Computed values

compound & symmetry & system & theory & remark & result & experiment \\
\hline
rocksaline MgWN$_{2}$ & - & - & r²SCAN with spin-orbit coupling & - & electronic band gap E$_{g}$ at the r²SCAN+SOC level 1.20 eV & - \\
cesium hexafluoroniobate & R-3, rhombohedral & - & DFT (r2SCAN) & - & E$_{ST}$ (hole) 2.14 eV; self-trapped hole level depth 4.91 eV & - \\
RbVTe$_{2}$ & R-3m, rhombohedral & - & DFT (PBE) & - & maximum local magnetic moment 2.09 μ_B; saturation magnetization 0.19 T; magnitude of the spin polarization at the Fermi level 100 %; min(E$_{non}$-FM) − E$_{FM}$ 1 meV per magnetic atom & - \\
rock salt scandium arsenide & - & - & DFT (PBE) & - & mean atomic volume 20.7 A^3/atom & volume 20.39 Å³/atom (diffraction) \\
Cs$_{2}$SnBr$_{2}$Cl$_{4}$ & I4/mmm, tetragonal & - & DFT (PBEsol) & - & static ε$_{r}$ 6.4 & - \\
PbSnMo2S6 & P2 & - & hybrid DFT (HSE06) & - & calculated bandgap 0.45 eV & - \\
Tl2Si4O9 & P63/m & - & hybrid DFT (HSE06) & - & calculated bandgap 4.40 eV & - \\
BeTe & F-43m & at 1.5 GPa & GFN1-xTB (tight binding) & - & mean atomic volume 21.1 A^3/atom & - \\
UIrGe & P-62m, hexagonal & - & DFT (r2SCAN) & - & density ρ 14.58 g/cm^3; decomposition energy ΔE$_{d}$ (compound minus competing phases) 34 meV per atom; cohesive energy per atom 6.21 eV atom⁻¹; electronic DOS g(E$_{F}$) 0.87 per eV per atom & - \\
Na$_{2}$HgO$_{2}$ & I4/mmm, tetragonal & - & DFT (PBE) & - & ΔE$_{f}$ -1.07 eV atom⁻¹ & - \\
CaIn2Sn2 & Cmmm & - & DFT (r2SCAN) & - & density ρ 6.39 g/cm^3; cohesive energy per atom 2.97 eV atom⁻¹; electronic DOS g(E$_{F}$) 0.393 per eV per atom & - \\
CsRh$_{3}$S$_{4}$ & P6/mmm, hexagonal & - & r²SCAN+rVV10 & the magnetic order is undecided & net magnetization 0.00 Bohr magnetons per atom & - \\